Simulation summary

Within r²SCAN, RbRhUS3 (Cmcm, orthorhombic) is found to have a N_4d(E_F) of Rh in states/(eV·Rh atom) of 0.61, a N_6d(E_F) of U in states/(eV·U atom) of 0.071, a N_5f(E_F) of U in states/(eV·U atom) of 1.02 and a N_3p(E_F) of S in states/(eV·S atom) of 0.078. Within r2SCAN+rVV10 with HSE06 band edges, the BiI3/PtSeTe vdW heterojunction (remark: this method failed a lab check: barrier for holes) is found to have a valence band offset of PtSeTe with respect to BiI3 of 1.944 eV. Within r²SCAN, BaCu4Si2 (I4/mcm, tetragonal) is found to have an interband imaginary permittivity ε″ at 0.5 eV of 34, an interband imaginary permittivity ε″ at 0.75 eV of 22, an interband imaginary permittivity ε″ at 1 eV of 14, an interband imaginary permittivity ε″ at 1.25 eV of 11, an interband imaginary permittivity ε″ at 1.5 eV of 8.8 and an interband imaginary permittivity ε″ at 2 eV of 9.0. Within r²SCAN, LaMgCoGe2 (I-4m2, tetragonal) is found to have a DOS(E_F) of 0.36 per eV per atom. MgZr4O9 (C2/m) (at 300 K) was studied in r²SCAN, where its 3rd-order/2nd-order force ratio in percent for thermal displacements with classical statistics equals 13, its four-phonon percentage of the total scattering rate of heat-carrying phonons equals 5 and its coherences' conductivity κ_C as a percentage of total lattice thermal conductivity equals 12. Within r²SCAN, YMgIn2 (I-42m) is found to have a magnetic moment per atom of 0.00 μ_B/atom. Within r2SCAN with HSE06 band edges, W vacancy in Sr2MgWO6 (I4/m) is found to have a charge-state transition level (2-/5-) referenced to the VBM of 2.72 eV, a charge-state transition level (2-/5-) under the CBM of 1.74 eV, a charge-state transition level (5-/6-) referenced to the VBM of 2.90 eV and a charge-state transition level (5-/6-) under the CBM of 1.56 eV. SnMoS4 (R3m, rhombohedral) was studied in optB88-vdW, where its average volume per atom equals 20.5 A^3/atom. TiTaPt2 (P4/mmm, tetragonal) was studied in r²SCAN, where its smallest platinum–platinum separation d_min equals 2.79 Å and its minimum titanium–tantalum bond distance d_min equals 2.79 Å. LaMn3Si2 (C2/m, monoclinic) was studied in r²SCAN, where its V_zz(La) equals -1.38 ×10²¹ V/m², its La-site field-gradient asymmetry parameter equals 0.45, its size of the La NMR quadrupolar coupling C_Q equals 6.87 MHz and its highest zero-field quadrupole resonance frequency of the La nuclei equals 1.44 MHz. Within r2SCAN+rVV10, for the best-conducting or the mean polarisation, Nb5Mo (P4/mmm, tetragonal) (remark: above a zero of ε1 at 3.58 eV that is too damped to count) is found to have a lowest plasmon energy (best-conducting or mean polarization) of 10.88 eV. antiperovskite Cr3GaN (double counting: following, bands: pbesol, kelvin: 600) was studied in PBEsol+DMFT at 600 K, where its relative DMFT spectral weight of the magnetic ions at the poorer gap edge (taken as 0 for no gap or a gap set by a wide band) equals 0.00 %. Within r2SCAN with HSE06 band edges, ZrSi on Si(110), with segregated Hf (remark: this method failed its lab check) is found to have an n-type barrier height of 0.29 eV and a p-type barrier height of 0.83 eV. Within r2SCAN with HSE06 band edges, arsenic-site phosphorus in AuGeAs (C2, monoclinic) (in the growth limit that most favours this defect) is found to have a ΔE_f(q = 0) with the Fermi energy at the VBM of 0.20 eV. AlGeP (P3m1, trigonal) was studied in r²SCAN (remark: without LO-TO splitting), where its ω_max(Γ) equals 440 cm-1. Within DD-r2SCANH with spin-orbit coupling, Na2Sr2Si5O13 (P-1, triclinic) is found to have a theoretical band-gap energy of 8.43 eV. Bismuth-site lead in La4Bi2S9 (Pnma, orthorhombic) (Wyckoff position 4c at (0.43, 0.25, 0.44), growth conditions giving the defect its lowest formation energy) was studied in r2SCAN+rVV10 with HSE06 band edges (remark: further charges may be stable), where its ΔE_f(q = +1) with the Fermi energy at the VBM equals 0.71 eV and its ΔE_f(q = -1) with the Fermi energy at the VBM equals 1.25 eV. Ag12Bi3Sn (P4/mmm, tetragonal) was studied in TM, where its density of electronic states g(E) within roughly 0.4 eV on either side of the Fermi level equals 0.309 states/eV per atom. HfTiZnGa (I-4m2, tetragonal) was studied in MS1, where its density of electronic states g(E) within roughly 0.2 eV on either side of the Fermi level equals 0.734 states/eV per atom and its ⟨v_F⟩ equals 3.557 10⁵ m/s. RuNi5Cu2 (P-6m2, hexagonal) (at 10 GPa) was studied in r²SCAN (remark: doubtful), where its maximum first-shell bond length around nickel equals 2.490 Å. ScCr6Ge6 (Amm2, orthorhombic) was studied in r²SCAN, where its thermal pressure coefficient along the a axis at 300 K equals 4.2 MPa/K, its thermal pressure coefficient along the b axis at 300 K equals 4.5 MPa/K and its compressive thermal stress along c per unit temperature rise in a fixed cell at 300 K equals 4.7 MPa/K. Within r²SCAN, β′-molybdenum trioxide (P21/c, monoclinic) is found to have a non-SOC r2SCAN band gap of 1.96 eV. As measured, MoO3 (orthorhombic alpha-MoO3, Pnma) has a band gap of 3.2 eV. Cs3B6H12S4Br (P63mc) (at 300 K) was studied in r²SCAN, where its 50% quantile of the κ_L-weighted phonon frequency distribution equals 25 cm-1 and its 90% quantile of the κ_L-weighted phonon frequency distribution equals 61 cm-1. Within r²SCAN, Pd3Pt4Zn (C2/m, monoclinic) (remark: metallic, and in good metals electrons carry most of the heat) is found to have a Pugh's ratio B/G of 3.72, a longitudinal sound velocity v_L of 4.30 km/s, a transverse wave speed c_T of 1.91 km/s, an average speed of sound of 2.16 km/s, a Debye temperature of 261 K and a glass limit of κ_lat of 0.75 W/m·K. Within HSE, BeNa2SiTeSe3 (P1) (remark: doubtful: it includes the strain energy of another functional's geometry) is found to have an E_f of -0.84 eV atom⁻¹. Within HSE, the (100) surface of Ga3AlP4 (P-43m) (ending in half a plane of Ga over 2 P, from the bulk band edges) is found to have a surface ionisation energy of 5.43 eV. YTiO3 (Cc, monoclinic) was studied in r2SCAN+U, where its mean onsite force constant of the yttrium atoms equals 239 N/m, its mean onsite force constant of the titanium atoms equals 284 N/m and its mean onsite force constant of the oxygen atoms equals 182 N/m. CdSc2Se4 (Fd-3m, cubic) was studied in r2SCAN+rVV10, where its magnetic moment per atom equals 0.00 μ_B/atom. Within r²SCAN, SrBi2TiO6 (R3) is found to have an E_f of -2.24 eV atom⁻¹. Within GGA-PBEsol, Sr2Ru4Ge2AsP (Amm2, orthorhombic) (biaxial ε_∥ = +2%, (100) plane) is found to have a lowest zone-center optical phonon frequency (negative if imaginary) of 102.4 cm-1. Li2TlPO4 (I-42m, tetragonal) was studied in GAM, where its lowest zone-center optical phonon frequency (negative if imaginary) equals 58.35 cm-1, its ⟨ε_∞⟩ equals 3.406, its orientationally averaged refractive index in the long-wavelength limit equals 1.845 and its Δn (n_e − n_o) equals -0.021. Electrons in δ-GeS2 (I41/acd) was studied in HSE, where its Seebeck coefficient S at T = 600 K and doping concentration 1e+18 cm⁻³ equals -611 μV/K, its Seebeck coefficient S at T = 600 K and doping concentration 1e+19 cm⁻³ equals -415 μV/K, its Seebeck coefficient S at T = 600 K and doping concentration 1e+20 cm⁻³ equals -234 μV/K and its Seebeck coefficient S at T = 600 K and doping concentration 1e+21 cm⁻³ equals -100 μV/K.